| Compound | Space group | System | Theory | Result |
|---|---|---|---|---|
| CaLa2Cu2O6 | I4/mmm | neutral V_O defect, 8g site at (0, 0.5, 0.08), under O-rich conditions | r2SCAN | E_f (unrelaxed) 3.59 eV; net moment change 0.0 μB |
| YMnGe3 | P63/mmc | - | r2SCAN | plasma energy ħω_p 3.58 eV; √⟨v_F²⟩ 4.74 ×10⁵ m/s; ρλ 20.5 ×10⁻¹⁶ Ω m²; minimum plasma frequency 3.16 eV; maximum plasma frequency 4.30 eV; figure of merit ρλ along the optimal transport axis 14.7 ×10⁻¹⁶ Ω m² |
| Cu3Au(111) on Ti-ended TiB2(0001) (aluminium diboride structure) | - | - | r2SCAN+rVV10 | interfacial cleavage energy 4.15 J m-2; min(W_sep, 2γ_metal) 3.26 J m-2; wetting angle 0 degrees; interfacial distance 2.10 Å |
| Ca2MgPAs | Cmc21 | - | r2SCAN+D3(BJ) | orientationally averaged electronic relative permittivity εr,∞ 7.421; static refractive index n(0) averaged over directions 2.724 |
| LuZnGaO4 | P4122 | - | a hybrid's calculation of manganese's light (HSE06 ΔSCF on r2SCAN+U's structure, scaled to measurement) | emission energy Eem of Mn²⁺ 2.45 eV |
| NiSn4 | P4/mmm | - | r2SCAN | worst-axis resistivity scaling figure of merit ρ0 × λ 11.1 ×10⁻¹⁶ Ω m² |
| orthorhombic Bi2O2S (110) grown on rhombohedral Ba3Nb2O8 (01-12) | - | - | r2SCAN+rVV10 with HSE06 band edges | ΔEv (Bi2O2S relative to Ba3Nb2O8) 2.22 eV |
| ZrP2Se | Pm | - | r2SCAN+rVV10 | 4d orbital population per Zr atom (occupied states) 2.9; 3p orbital population per P atom (occupied states) 3.4; 4p orbital population per Se atom (occupied states) 4.5; centre of gravity of the occupied Se 4p states with respect to the Fermi energy -3.11 eV |